Simulation summary

In2PaI4Cl2 (C2/m); r2SCAN+rVV10; energy above the convex hull: 48 meV atom⁻¹; cohesive energy: 3.43 eV per atom; D_calc: 5.04 g/cm3; formation energy with SOC: -1.134 eV per atom
C22H32MnN12O10 (P-1); r2SCAN+rVV10; number of 2p electrons per nitrogen atom in filled states: 3.1; occupied N 2p band center relative to the valence band maximum: -5.52 eV; number of 1s electrons per hydrogen atom in filled states: 0.5; occupied H 1s band center relative to the valence band maximum: -7.39 eV
CrN2 (P-6m2), temperature: 600 K; r²SCAN; cubic anharmonic force as a percentage of the harmonic force at classical thermal displacements: 14; percentage share of four-phonon interactions in the scattering of heat-conducting phonons: 3; percentage of κ_lat carried by phonon coherences: 0.00
monolayer ZrS2 on Ca2N; r2SCAN+rVV10; unrelaxed W_sep: 2.336 J/m^2; height of the monolayer above the substrate surface: 2.276 Å; WF of the contact: 3.590 eV; VL shift on addition of the two-dimensional layer: 1.575 eV
Ag2ScInS4 (I-4); r²SCAN (remark: signs depend on the cell's orientation); optical-phonon contribution to the Pockels tensor element r63: -2.89 pm/V; optical-phonon contribution to the Pockels tensor element r41: -2.76 pm/V; optical-phonon contribution to the Pockels tensor element r13: 0.46 pm/V; optical-phonon contribution to the Pockels tensor element r51: 0.42 pm/V
CaHfRuO6 (P-31c); r²SCAN; DOS at EF: 0.47 per eV per atom
Mn2RhPd9 (P4/mmm); r²SCAN; ωp: 5.17 eV; Fermi velocity vF (rms): 4.36 ×10⁵ m/s; ρλ: 10.6 ×10⁻¹⁶ Ω m²; lowest free-carrier plasma energy: 4.68 eV; highest plasma frequency ωp in any direction: 5.40 eV; resistivity scaling figure of merit ρλ for the best axis: 9.33 ×10⁻¹⁶ Ω m²
orthorhombic InPO4(011)/monoclinic BiVO4(010); r2SCAN+rVV10 with HSE06 band edges; valence band offset (InPO4 relative to BiVO4): -1.00 eV; conduction band offset (InPO4 relative to BiVO4): 0.387 eV
LaTa4O12 (Im-3m); r²SCAN; ΔHf: -3.07 eV per atom
Bi4MgO8 (P-1); r²SCAN; dE_g/dP: -21.3 meV/GPa; computed bandgap volume deformation potential αV: 1.67 eV; computed direct-gap volume deformation potential aV: 1.75 eV; bulk modulus B: 78.3 GPa
LaCoAsO6 (C2); r2SCAN+U; average Bader volume of La: 18.9 Å³; average Bader volume of Co: 6.7 Å³; average Bader volume of As: 5.8 Å³; average Bader volume of O: 12.8 Å³
C4H12N2O8P2Zn2 (P-1); r2SCAN+rVV10; mh* (DOS): 14 mₑ; valence band effective density of states Nv at room temperature: 1.3e+21 cm^-3; energy separation ΔE to the next valence band: 0.05 eV
CoPb on amorphous ZrO2; r²SCAN (remark: a learned potential made the glass; this method failed a lab check: effective work function on HfO₂); WF_eff: 4.168 eV
Na6CeO5 (I4mm); r²SCAN; modulus of rigidity: 34 GPa; modulus of elasticity: 86 GPa
Eu5Si3 (I4/mcm); r²SCAN; Eu 5d partial density of states at the Fermi level per eV per Eu atom: 0.29; Eu 4f partial density of states at the Fermi level per eV per Eu atom: 0.91; Si 3p partial density of states at the Fermi level per eV per Si atom: 0.34
CrAlP (I4mm); r²SCAN; me* in the ab plane: 0.63 mₑ; effective electron mass in the c direction: 0.61 mₑ
La2IrAu3Al4 (P-4m2), neutral Al-on-Au antisite defect (5-fold site), supercell size: 30 atoms, reference: pure elements; optB88-vdW (remark: doubtful: it includes the strain energy of another functional's geometry); energy of formation: 0.98 eV
Lu2O3 (P-3m1), at p = 8 GPa; HSE; computed bandgap energy: 5.85 eV; vs experiment: Lu2O3 (Ia-3) at ambient pressure: band gap 5.5 eV (optical edge)
CsAgPb2Br6 (R3); r2SCAN+rVV10; energy above the convex hull: 81 meV atom⁻¹; cohesive energy: 2.99 eV per atom; D_calc: 5.26 g/cm3; formation energy with SOC: -1.026 eV per atom
Na2ZrPoO6 (R-3); r²SCAN; computed bandgap energy: 1.65 eV
CaBi2Cu2O4Te2 (I4/mmm); r2SCAN+rVV10; CIELAB lightness L*: 39; a*: -1; yellowness (b*): -19; C*: 19
RhGa2 (Cmcm); r²SCAN; Re εr at 633 nm wavelength: 6.3; imaginary permittivity ε″ at 633 nm: 14
BaBiVO5 (P-1), valence-band holes; r2SCAN + SOC; Seebeck coefficient at 600 K and a carrier concentration of 1e+18 cm⁻³: 716 μV/K; Seebeck coefficient at 600 K and a carrier concentration of 1e+19 cm⁻³: 518 μV/K; Seebeck coefficient at 600 K and a carrier concentration of 1e+20 cm⁻³: 321 μV/K; Seebeck coefficient at 600 K and a carrier concentration of 1e+21 cm⁻³: 133 μV/K
ZrNiPt2 (P4/mmm); r²SCAN; electric field gradient Vzz at Zr: -2.67 ×10²¹ V/m²; EFG asymmetry parameter η at the Zr site: 0.00; abs(CQ) for Zr: 11.3 MHz; highest pure quadrupole resonance frequency of zirconium: 3.40 MHz; electric field gradient Vzz at Ni: -2.33 ×10²¹ V/m²; EFG asymmetry parameter η at the Ni site: 0.00
MnPt3O6 (Cmmm), temperature: 300 K; r2SCAN+U; 50% quantile of the κL-weighted phonon frequency distribution for a 100 nm grain size: 108 cm⁻¹; 90% quantile of the κL-weighted phonon frequency distribution for a 100 nm grain size: 239 cm⁻¹
Ba2Nb2O7 (Cmc21), substitutional K impurity at the Ba site, Wyckoff position 4a (0, 0.05, 0); r2SCAN with HSE06 band edges; unpaired electron count at charge +1: 0.00; unpaired electron count at charge 0: 1; unpaired electron count at charge -1: 0.00
HfMoN2 (Pnma); r²SCAN; phonon mean free path at 50% cumulative lattice thermal conductivity at room temperature (BTE, r2SCAN): 45.8 nm; four-phonon contribution to the total scattering rate of heat-carrying phonons at room temperature (r2SCAN): 2.72 %
Cu2ZnI2Cl2 (Cmm2); GGA-PBEsol; average electronic part of the relative permittivity: 5.044; zero-frequency electronic refractive index (directional average): 2.246
InScO3 (P63/mmc); GGA-PBEsol; bulk elastic modulus: 165 GPa
BeAgAuGeS4 (I-4); GGA-PBEsol; min. optical phonon freq. at Γ (imag. as negative): -32.34 cm⁻¹
VFe6Pd12 (R-3); r²SCAN; net magnetization: 0.89 T; spin polarization at the Fermi level: -52 %
Ba4Sb4Se11 (Pnnm); r2SCAN+rVV10; cell volume per atom: 30.3 Å³ per atom